* InBiSi₂O₇ [C2]: HSE06 volume per atom 12.8 Å^3/atom
* In3GaAs2Sb2 [Cm]: HISS+SOC volume per atom 29.4 Å^3/atom
* WRu2Pt [P4/mmm]: r2SCAN volume per atom 14.4 Å^3/atom
* ordered PdSe₀.₅S₁.₅ [P2₁]: r2SCAN volume per atom 20.9 Å^3/atom
* Be₅Al₆Si₅As₁₆ [P4̄]: HSE06 volume per atom 20.4 Å^3/atom
* TaSn [R-3m]: r2SCAN volume per atom 20.5 Å^3/atom
* SrH₂Cl₄ [Fdd2]: r2SCAN volume per atom 25.9 Å^3/atom
* Sr₃Ag₂Zn₉ [Immm]: r2SCAN volume per atom 20.2 Å^3/atom
* Be₄PoTe₃ [P4̄3m]: HSE06+D3 volume per atom 21.8 Å^3/atom
* Ba5PdAg2O [Cmc21]: r2SCAN volume per atom 37.0 Å^3/atom
* Bi₆HgO₄(AsO₄)₄ [P1̄]: r2SCAN volume per atom 14.5 Å^3/atom
* ordered In₀.₈Al₀.₂As [R3m]: PBEsol volume per atom 27.1 Å^3/atom
* NiHg [Pm3̄m]: r2SCAN volume per atom 15.1 Å^3/atom [expt.: NiHg (P4/mmm): volume = 13.98 Å³/atom (diffraction)]
* MgZrBi [P4/nmm]: r2SCAN+rVV10 volume per atom 24.1 Å^3/atom
* ScCrMo4 [C2/m]: PBEsol volume per atom 15.2 Å^3/atom
* LuSeH [P-6m2]: PBEsol+D3(BJ) volume per atom 14.4 Å^3/atom
* Na₃AgU₂Se₆ [C2/m]: r2SCAN+rVV10 volume per atom 25.1 Å^3/atom
* CdGa₃ [Cmmm]: BEEF-vdW volume per atom 21.0 Å^3/atom
* KGaPu₂Cl₈ [P2/m]: r2SCAN+U volume per atom 32.7 Å^3/atom
* GeSeTe [Pmm2]: r2SCAN+D3(BJ) volume per atom 28.6 Å^3/atom
* Zn4Ga2Al3 [P3m1]: r2SCAN volume per atom 15.9 Å^3/atom
* TiSTe [P2/m]: r2SCAN+D3(BJ) volume per atom 23.2 Å^3/atom
* Cs2RbMgF6 [Fm-3m]: r2SCAN volume per atom 19.9 Å^3/atom
* YPd₂Al [P6₃/mmc]: optB86b-vdW volume per atom 18.6 Å^3/atom